Computed values

Compound  Space group  System  Functional  Remark  Result  experimental value
TiO  P-62m  -  r²SCAN, with independent particles  -  thin-film extinction coefficient (k) at λ = 193 nm 0.38; index of refraction of the film at 193 nm 2.10  -
GaI2InSe2  Cm  under biaxial strain of -1.5% in the (010) plane  rVV10  without LO-TO splitting  highest optical phonon frequency at Γ 237 cm⁻¹  -
BaSr2TeO6  R-3  -  r2SCAN  -  in-plane (ab) electron effective mass 0.46 m0; me* along c 0.48 m0  -
AlN(0001) with a HfIr3 overlayer  -  -  r²SCAN with HSE06 band edges  this method failed its lab check  n-SBH 2.94 eV; p-SBH 2.67 eV  -
Bi on diamond(111)  -  -  r2SCAN  -  interface energy E_int 3.81 J/m²  -
CHf2  P-3m1  -  r2SCAN  -  ΔHf -0.76 eV per atom  -
HoNiO3  Pnma  -  r2SCAN  -  average volume per atom 10.4 Å³/atom  volume 10.60 Å³/atom (diffraction)
GaNiPtSc (11-20)  P6_3mc  film thickness 10.4 Å  HSE06  -  D(E) averaged from about 0.2 eV below to about 0.2 eV above EF 0.439 states/eV per atom  -